{"formula": "C₁₄H₁₈N₂O₅Zn", "sg": "C2/c, no. 15", "xc": "r2SCAN+rVV10", "bulk modulus [GPa]": 34}
{"formula": "CuBiS", "sg": "P1, no. 1", "xc": "r2SCAN meta-GGA", "width of the hyperbolic range of photon energy [eV]": 0.00, "chroma C*": 2, "lightness L*": 73, "redness a*": 1, "yellowness b*": 2, "share of sunlight that a flat surface absorbs [%]": 57}
{"formula": "AgInS2", "sg": "Pna21", "case": "(100) surface, 14.0 Å film", "xc": "DFT (PBEsol)", "surface energy [J/m²]": 0.40}
{"formula": "vacancy-ordered double perovskite Cs2TeBr6", "sg": "Fm-3m", "case": "on the r2SCAN+rVV10 structure", "xc": "QSGW", "calculated band gap [eV]": 3.92, "lab value": "optical gap = 2.2 eV (optical)"}
{"formula": "In₄Ba₅Te₄S₇", "sg": "Imm2, no. 44", "xc": "r2SCAN+rVV10, corrected for spin-orbit coupling", "calculated band gap [eV]": 1.60, "lab value": "band gap = 2.13 eV (optical absorption edge)"}
{"formula": "MnSe₂O₈", "sg": "C2/m, no. 12", "xc": "HSE06 hybrid DFT", "electronic permittivity": 3.56, "refractive index": 1.89, "birefringence": 0.593, "reflectance below the gap": 0.094, "electronic polarisability [Å³ per formula unit]": 16.2}
{"formula": "amorphous 75.8SiO₂–19.3Al₂O₃–5Sc₂O₃ (mol%)", "xc": "a learned potential", "density [g/cm³]": 2.460, "number density [atoms/nm³]": 71.673, "mean coordination of the cations": 4.186}
{"formula": "ordered Y₃In₀.₂₅Al₁.₇₅", "sg": "I4/mcm, no. 140", "xc": "r2SCAN meta-GGA", "nearest neighbours (Al–Al) [Å]": 2.79, "nearest neighbours (Y–Al) [Å]": 2.99, "nearest neighbours (Y–In) [Å]": 3.31}
{"formula": "a-Hf₀.₅₄Al₀.₂₃Si₀.₂₃O₀.₇₅₄N₀.₇₅₄", "xc": "r2SCAN+rVV10", "remark": "a learned potential made the glass", "mean Born charge (Al) [e]": 2.89, "mean Born charge (Hf) [e]": 4.69, "mean Born charge (N) [e]": -2.83, "mean Born charge (O) [e]": -2.41, "mean Born charge (Si) [e]": 3.32}
{"formula": "Zn₄Pb₄Se₇Te", "sg": "P3m1, no. 156", "xc": "r2SCAN meta-GGA", "remark": "doubtful: the gap is so narrow that the bands may be crossed or inverted", "calculated smallest direct gap [eV]": 0.659}
{"formula": "NpPbRbCl₆", "sg": "P-31c, no. 163", "xc": "r2SCAN+U", "calculated band gap [eV]": 2.84}
{"formula": "CdNi₄Yb", "sg": "F-43m, no. 216", "case": "-2% (111) biaxial strain", "xc": "DFT (PBEsol)", "lowest optical phonon at the zone centre (negative if imaginary) [cm⁻¹]": 128.3}